DFT results

crystal	space group	theory	volume [Å³/atom]	measured
NiAs-type MgS	-	PET-OMAD-S (machine-learned potential)	17.5	MgS (Fm-3m): volume = 17.61 Å³/atom (diffraction)
ScYLa2Te4	P2/m, monoclinic	r2SCAN+rVV10	30.3	-